DFT results

r2SCAN with HSE06 band edges gives a F_Se center in chalcopyrite silver aluminium selenide a transition level above valence band (+1/-1) of 1.67 eV and a transition level below conduction band (+1/-1) of 0.63 eV.
r²SCAN gives Cu3Si (space group Pm-3m) a plasma frequency of 8.33 eV, a rms Fermi velocity of 10.7 ×10⁵ m/s and a resistivity times mean free path of 7.77 ×10⁻¹⁶ Ω m².
WC gives La₂Zn₂GeSn (space group P6̄m2) a density of states within about 0.2 eV of the Fermi level of 0.789 states/eV per atom.
HSE predicts that L21 TaCo₂Al (-2.25% (001) biaxial strain) has a net moment of 0.5 μB/atom. In the lab, unstrained TaCo2Al (Fm-3m) shows a saturation moment per atom of 0.375 μB.
r2SCAN+DMFT at 600 K with a fixed double counting gives Ca₅LaCo₆N₆ (space group P4̄m2) a magnetic ions' share of the states at the poorer edge of the gap by DMFT, taken as 0 if there is no gap or a wide band sets it of 0.00 %.
r2SCAN + spin-orbit coupling gives n-type carriers in ZnIn₂Se₄ (zinc indium selenide) (space group I4̄) a Seebeck coefficient at 600 K (doping 1e+18 per cm³) of -344 μV/K, a Seebeck coefficient at 600 K (doping 1e+19 per cm³) of -163 μV/K and a Seebeck coefficient at 600 K (doping 1e+20 per cm³) of -52 μV/K.
r2SCAN+U predicts that AgNiP4O12 (space group C2/c) has a distance to the next valence band of its spin of 0.00 eV.
r²SCAN predicts that Sm₂MoMn₂FeGe₄(102) (space group P4̄m2) has a surface energy of 1.5 J/m2.
r2SCAN+U gives SrBi₄Fe₅O₁₅ (space group P1) an other spins edge below the valence band top of 0.06 eV and an other spins edge above the conduction band bottom of 1.87 eV.
r²SCAN gives La₂AuGa (space group P4/mmm) a quadrupole coupling size (Ga) of 19.2 MHz and a highest NQR line (Ga) of 9.62 MHz.
MS-B86bl predicts that MoPt3 (space group Pmmm) has a volume of 15 Å³/atom.
HSE predicts that Nb₂MoSe₄S₂ (space group R3m) has a sizes of the largest moments within atomic spheres (Nb) of 0.55 μB.
v2-sregTM gives NiAs-type scandium monotelluride (space group P6₃/mmc) (uniaxial strain ε = +2% along [11̄00]) (remark: doubtful) a mean Fermi velocity of 2.781 10⁵ m/s.
r²SCAN gives SrAm₂(PO₄)₂ (space group R3̄m) an effective density of valence states at 300 K of 1.9e+21 per cm³ and a distance to the next valence band of its spin of 0.00 eV.
r2SCAN+rVV10 gives monolayer SnSe2 on Mo(100) (remark: the sheet didn't stay whole) a unrelaxed work of separation of 6.12 J/m², a spacing of 1.55 Å, a work function of the contact of 3.90 eV and a change of vacuum level on adding the sheet of 1.50 eV.
r²SCAN predicts that tetragonal tungsten monoboride has a vibrational free energy (50 K) of 68 meV/atom, a vibrational free energy (100 K) of 67 meV/atom, a vibrational free energy (200 K) of 57 meV/atom, a vibrational free energy (298 K) of 41 meV/atom, a vibrational free energy (600 K) of -46 meV/atom and a vibrational free energy (1000 K) of -216 meV/atom.